vanadium dioxide in C2/m, at 300 kelvin
functional: r²SCAN+U
κ_L,a: 14 W/m-K
κ_lat (b axis): 22 W/m-K
c-axis lattice thermal conductivity: 23 W/m-K
measured: VO2 (P21/c): thermal conductivity 3.5 W/(m K) (polycrystal, 99% dense, 295 K, laser flash)

Rb3HClF in P21/m
functional: r²SCAN+rVV10
calculated smallest direct gap: 3.91 eV

B28C3 in P1
functional: DFT-r2SCAN
density ρ: 2.52 g/cc
decomposition energy (negative if stable): 32 meV/atom
E_coh: 6.37 eV/atom

SrCrSi4O10 in P4/ncc
functional: r²SCAN+U
magnetic moment per atom: 0.00 μB/atom

FeTa4Te4 in Pbam
functional: r²SCAN+rVV10
3d orbital population per Fe atom (occupied states): 6.8
barycentre of the filled part of the Fe 3d band referenced to the Fermi energy: -2.50 eV
5d orbital population per Ta atom (occupied states): 4.0
barycentre of the filled part of the Ta 5d band referenced to the Fermi energy: -2.63 eV
5s orbital population per Te atom (occupied states): 1.8
barycentre of the filled part of the Te 5s band referenced to the Fermi energy: -11.44 eV

ZrTiZn in P4/nmm
functional: DFT-HSE06
D(E) averaged from about 0.2 eV below to about 0.2 eV above E_F: 0.763 states/eV per atom

lithium zinc nitride in F-43m
functional: DFT-PBEsol
lowest Γ-point phonon frequency excluding acoustic modes (imaginary reported as negative): 340.6 cm⁻¹
lattice thermal conductivity at room temperature, averaged over x, y and z: 15.27 W/m-K
mean phonon thermal conductivity κ_ph at room temperature, excluding phonon-isotope scattering: 18.12 W/m-K

Mg2CdS3 in Fdd2, Cd vacancy
functional: r²SCAN with HSE06 band edges
remark: further charges may be stable
emission FWHM at room temperature for electron capture in charge state -1: 0.45 eV

Sr5Ta4O15 in P-3m1
functional: DFT-r2SCAN
minimum Ta–O interatomic distance: 1.86 Å
minimum Sr–O interatomic distance: 2.53 Å

Rb2Zr3OF12 in R-3m, at 600 kelvin
functional: DFT-r2SCAN
50% quantile of the κ_L-weighted phonon frequency distribution for a 100 nm grain size: 68 cm⁻¹
90% quantile of the κ_L-weighted phonon frequency distribution for a 100 nm grain size: 285 cm⁻¹

Cu3VS4(110) on top of Cu3TaS4(110), lattice match 2
functional: r²SCAN+rVV10
ideal work of separation: 1.69 J/m2
minimum distance across the interface d_min: 2.27 Å
interface dipole potential step ΔV: -0.0499 eV

Y3Sb2Te in P-3m1
functional: DFT-HSE06
elastic stiffness coefficient c33: 97.17 GPa
elastic stiffness coefficient c44: 54.30 GPa
Poisson's ratio (Hill): 0.243
longitudinal acoustic velocity (polycrystalline average): 4.402 km/s
aggregate shear-wave velocity V_S: 2.564 km/s
Debye temperature Θ_D from the average sound velocity: 274.2 K